According to MACE-MPA-0 (machine-learned potential), Ta₂Mg₂O₇ [C2/m] (remark: without LO-TO splitting) has a highest zone-center phonon of 894 cm⁻¹.

Experiment gives MgTiO3 (R-3) a highest zone-centre phonon of 714 cm⁻¹ (powder, 293 K, Raman spectroscopy). At the revTPSS level, ilmenite-type magnesium metatitanate (remark: without LO-TO splitting) shows a highest zone-center phonon of 698 cm⁻¹.